Task: estimate the r2SCAN+U result for orthorhombic Ag2NiFeF7 [Imma, no. 74].
Answer: ΔE_hull 9 meV per atom and mass per unit volume 5.30 g/cm^3

Q: What does DFT-r2SCAN give for orthorhombic YNiGa4 [Cmcm, no. 63]?
A: The ωp (E ∥ a) is 5.5 eV, the ωp (E ∥ b) is 3.7 eV and the ħω_p,c is 5.0 eV.

Task: estimate the DFT-HSE06 result for N on O's site next to a vacancy of O in InGaZnO4 [P2/m] (an ordered alloy).
Answer: Eb for (N_O-V_O)^{••} formed from N_O^{×} + V_O^{••} (positive means attraction) -0.05 eV, Eb for (N_O-V_O)^{•} formed from N_O′ + V_O^{••} (positive means attraction) 1.04 eV and Eb for (N_O-V_O)′ formed from N_O′ + V_O^{×} (positive means attraction) 0.37 eV

Q: What does r2SCAN+rVV10 give for ErCl3 [C2/m]?
A: The G-modulus is 7.0 GPa, the modulus of elasticity is 17.9 GPa, the ν is 0.28, the mass per unit volume is 3.92 g/cm^3, the K is 12.6 GPa and the universal anisotropy index A^U is 0.93.
Measurements on it find a density of 3.77 g/cm³ (monoclinic, 298 K, X-ray density).

Q: What does DFT-r2SCAN give for tetragonal AgAu5Si [P4/mmm, no. 123]?
A: The intensity reflection coefficient at 450 nm is 56 %, the intensity reflection coefficient at 550 nm is 73 %, the intensity reflection coefficient at 633 nm is 79 % and the intensity reflection coefficient at 650 nm is 79 %.

Q: What does DFT-r2SCAN give for tetragonal Mg2Pd9Zn [P4/mmm, no. 123] (remark: metallic, and in good metals electrons carry most of the heat)?
A: The bulk-to-shear modulus ratio is 3.79, the longitudinal speed of sound is 4.54 km/s, the transverse wave speed cT is 2.01 km/s, the average elastic wave velocity vm is 2.26 km/s, the T_Debye is 274 K and the theoretical minimum κL is 0.78 W/mK.

Q: What does DFT-HSE06 give for Ca3Cd4ZnO8 [C2/m]?
A: The calculated band gap with SOC is 2.44 eV.

Q: What does r2SCAN+rVV10 give for triclinic C13H15N3O5 [P-1, no. 2]?
A: The N 2p PDOS per atom integrated over occupied states is 3.8 and the VBM-referenced center of mass of the occupied N 2p partial DOS is -5.42 eV.

Q: What does DFT-HSE06 give for tetragonal Fe3Rh2 [P4/mmm, no. 123]?
A: The calculated bandgap energy is 0.00 eV.

Q: What does DFT-r2SCAN give for monoclinic Sr2Pd2Al [C2/c, no. 15]?
A: The ΔEf is -0.69 eV atom⁻¹.

Task: estimate the r2SCAN+rVV10 result for hexagonal Tl3AsO4 (thallous arsenate) [P63, no. 173].
Answer: ΔEf -1.20 eV atom⁻¹

Task: estimate the DFT-HSE06 result for monoclinic Ba6Te2Se3S [C2/m, no. 12].
Answer: high-frequency dielectric constant 4.83, RI 2.20, double refraction 0.005, sub-gap reflectivity R 0.140 and electronic dipole polarizability 60.8 Å³ per formula unit

Q: What does r2SCAN+rVV10 give for orthorhombic Ba2ZnHfS5 [Cmc21, no. 36]?
A: The energy separation between the two highest valence bands is 0.02 eV.

Q: What does r2SCAN + SOC give for holes in the valence band of hexagonal barium zirconium selenide [P63/mmc, no. 194] (remark: The undoped crystal's own electrons and holes change the coefficient by 10 μV/K or more up to 10¹⁹ per cm³ at 300 K, up to 10²⁰ at 600 K and up to 10²⁰ at 900 K, and the second set's often at heavier doping and lower temperature too. Those values hang on the gap, and on giving electrons and holes the same relaxation time. r2SCAN can close a real gap. HSE06 gives these bands a gap of 0.02 eV)?
A: The maximum PF/τ at 300 K is 11 ×10¹⁰ W/(m K² s), the maximum PF/τ at 600 K is 46 ×10¹⁰ W/(m K² s) and the maximum PF/τ at 900 K is 76 ×10¹⁰ W/(m K² s).

Q: What does DFT-r2SCAN give for YMnFeO4 [P2/m]?
A: The bulk modulus is 152 GPa.

Q: What does r2SCAN+rVV10 give for Tl4LaY3Te8 [R-3m]?
A: The ΔE_hull is 5 meV per atom, the atomization energy per atom is 4.18 eV atom⁻¹, the mass per unit volume is 6.67 g/cm^3 and the E_form (SOC) is -1.219 eV atom⁻¹.

Task: estimate the DFT-r2SCAN result for tetragonal WFe2Ni [I-4m2, no. 119].
Answer: magnetization 0.80 T and spin polarization at the Fermi level -35 %

Q: What does PET-OMat-S (machine-learned potential) give for monoclinic Fe2Pt2CuNi2 [C2/m, no. 12]?
A: The bulk modulus is 64 GPa.

Q: What does DFT-r2SCAN give for the (100) Ruddlesden–Popper Ba3Sn2O7 surface (top layer Ba3Sn2O7, then Ba3Sn2O7, from the bulk band edges)?
A: The surface ionisation energy is 4.81 eV.

Q: What does r2SCAN+rVV10 give for BiTeI [P3m1]?
A: The basal-plane hole effective mass is 0.75 m_e and the effective mass of holes in the c direction is 0.89 m_e.

Q: What does DFT-r2SCAN give for monoclinic V4Cr2Ga3C3 [C2/c, no. 15]?
A: The intraband plasma frequency is 1.41 eV, the root-mean-square Fermi velocity is 1.37 ×10⁵ m/s, the ρλ is 39.1 ×10⁻¹⁶ Ω m², the lowest free-carrier plasma energy is 1.02 eV, the largest intraband plasma frequency is 1.59 eV and the ρ × λ (best axis) is 32.5 ×10⁻¹⁶ Ω m².

Q: What does DFT-r2SCAN give for fluorite-type plumbous fluoride?
A: The mean atomic volume is 17.3 Å³ per atom.
Measurements on PbF2 (Fm-3m) find a volume of 17.38 Å³/atom (diffraction).

Task: estimate the DFT-HSE06 result for tetragonal MgLa2CoC [P4/mmm, no. 123] (under 4 GPa pressure).
Answer: mean atomic volume 20.7 Å³ per atom

Q: What does r2SCAN+rVV10 give for orthorhombic Rb2LiSbS4 [Fddd, no. 70]?
A: The average partial charge on rubidium by Bader partitioning is 0.85 e, the average partial charge on lithium by Bader partitioning is 0.87 e, the average partial charge on antimony by Bader partitioning is 1.62 e and the average partial charge on sulfur by Bader partitioning is -1.05 e.